r²SCAN predicts that Ir2RbSi2 (I4/mmm, #139) has a shear modulus of 38 GPa and a Young's modulus of 90 GPa. PBEsol predicts that Cs2PtI6 (Fm-3m) (+2.4% biaxial strain in the (111) plane, other dimensions held) has a mean electron effective mass of 0.37 m_e. PBEsol predicts that zincblende CdSe has a calculated smallest direct gap of 0.445 eV. In experiments on it, the band gap is 1.7 eV (zincblende, 300 K). r2SCAN+rVV10 predicts that Sc2CS (R-3m) has a volume of 15.1 Å³/atom. MACE-MPA-0 (machine-learned potential) predicts that CuAu-type Ga0.5In0.5As (1.5 GPa) has a volume of 26.1 Å³/atom. r²SCAN gives PrAu2Si2 (I4/mmm) a density of 10.22 g/cm³, an energy above competing phases of -31 meV/atom and a states at Fermi level of 0.23 per eV per atom. r²SCAN gives MnAl2Te4 (Amm2) a formation energy of -0.54 eV/atom. DD-r2SCANH with spin-orbit coupling predicts that Cs3Bi2Cl9 (P-3m1) has an excess of the least direct gap over the band gap by DD-r2SCANH of 0.15 eV. r²SCAN predicts that GaAlN2 (R3m) has a hole mass (harmonic mean over directions) of 0.531 m_e. r2SCAN+rVV10 predicts that NaRu2O4 (P-1) has a density of 5.65 g/cm³, an energy above competing phases of 65 meV/atom and a cohesive energy of 4.97 eV/atom. Stillinger-Weber (force field) predicts that Hg3CdSTe3 (Pmm2, #25) (uniaxially strained by +2.25% along [100], zero transverse strain) has a lowest optical phonon at the zone centre (negative if imaginary) of 42.30 cm⁻¹. r²SCAN predicts that NbCuF6 (R-3, #148) has a formation energy of -2.82 eV/atom. Tersoff (force field) gives wurtzite ZnO (P63mc) (+3.6% biaxial strain in the (0001) plane) a volume of 12.2 Å³/atom. Measurements on unstrained ZnO (P63mc) find a volume of 11.90 Å³/atom (293 K, diffraction). r2SCAN+U gives Fe2O5As (I4_1md, #109) a largest altermagnetic splitting of 0.33 eV, a mean altermagnetic splitting of 0.112 eV and a lead of the best altermagnetic order over the best other of 19.2 meV per magnetic atom. VASP (PBEsol with hybrid band edges) predicts that SnS with Na impurities at 10^20.03 cm⁻³, grown at 700 °C under conditions corresponding to 1 on a scale from anion-poor (0) to anion-rich (1) has a log10 of the holes per cm³ of 20.10, a log10 of the compensating charge per cm³ of 15.52 and a supersaturation of -0.247 eV. r2SCAN+rVV10 gives NaTaO4H2 (Fdd2, #43) a formation energy of -2.18 eV/atom. r2SCAN+rVV10 gives Rb2MgBr4 (I4/mmm) a shear modulus of 9 GPa and a Young's modulus of 23 GPa. LDA predicts that a (11-20) slab of GaInCu2O4 (P-3m1, #164) (t_film = 6.3 Å) (remark: doubtful: it includes the strain energy of another functional's geometry) has a surface energy of 0.98 J/m2. r²SCAN gives Mn2WB4 (Immm, #71) a volume of 8.5 Å³/atom. r2SCAN+U predicts that Li5Fe2Al3O10 (C2/m) has a formation energy of -2.58 eV/atom. r²SCAN predicts that AuPtK (Imma, #74) has a density of 11.48 g/cm³, a cohesive energy of 3.63 eV/atom and a states at Fermi level of 0.33 per eV per atom. r2SCAN+rVV10 predicts that HfSe3 (P2_1/m, #11) has a net magnetic moment of 0.00 μB/atom. r2SCAN, averaged at 300 K gives PbCuAsO4 (P-1) a mean hole mass of 11.65 mₑ. r²SCAN gives ZnBeSi2As4 (I-42m, #121) a density of 4.45 g/cm³, an energy above competing phases of 27 meV/atom and a cohesive energy of 3.52 eV/atom. PBE predicts that Sr2FeH6 (Fm-3m) has a calculated least direct gap of 1.33 eV. r²SCAN gives Cd6Hg3Li2S9 (P1, #1) a volume of 24.3 Å³/atom. PBEsol+SOC gives ZrSiC2 (R3m) (+2.25% uniaxial strain along [0001], other dimensions held) a hole mass (harmonic mean over directions) of 0.724 m_e. r²SCAN predicts that K2NiP (Cmcm) has a density of 2.74 g/cm³, a cohesive energy of 2.77 eV/atom and a states at Fermi level of 0.267 per eV per atom. PBE+D3(BJ) gives WSSe (P-6m2, #187) a volume of 18.6 Å³/atom. PBEsol predicts that dolomite MgCaC2O6 (-2% equibiaxial strain in (0001)) has a lowest optical phonon at the zone centre (negative if imaginary) of 133.2 cm⁻¹, a mean lattice thermal conductivity at 300 K of 6.899 W/(m K), a lattice thermal conductivity across the c axis at 300 K of 7.341 W/(m K), a lattice thermal conductivity along the c axis at 300 K of 6.016 W/(m K) and a mean lattice thermal conductivity at 300 K with a single isotope of each element of 6.939 W/(m K). As measured, MgCaC2O6 (R-3) has a thermal conductivity of 5.1 W/(m K) (polycrystal, 308 K, measured on a machined disk). As measured, unstrained MgCaC2O6 (dolomite, R-3) has a thermal conductivity of 4.7 W/(m K) (single crystal, in the basal plane, 298 K) and a thermal conductivity of 4.3 W/(m K) (single crystal, along c, 298 K). PET-MAD-S 1.6 (machine-learned potential) gives ZnK4As2 (R-3m, #166) (+2% equibiaxial strain in (0001)) a lowest optical phonon at the zone centre (negative if imaginary) of 37.82 cm⁻¹. PBEsol gives PdBaH3 (P4/mbm, #127) a net magnetic moment of 0.00 μB/atom.